Simulation summary

Within GGA-PBEsol, Co6FeMn5 in Cmmm, No. 65 is found to have a bulk modulus K of 225 GPa.
Within r²SCAN, FeSb2O4 in P42/mbc is found to have a V/N of 15.8 Å^3/atom. In experiments on FeSb2O4 (P42/mbc), the volume is 15.58 Å³/atom (diffraction).
The (01-15) surface of Fe6CoGe in R-3m was studied in r²SCAN, where its work function Φ equals 4.23 eV.
Ni substituting for Al (14-fold site) in Ru2PtAl3 in Cmmm (1 in 12) was studied in r²SCAN, where its substitution energy E_sub equals 2.40 eV.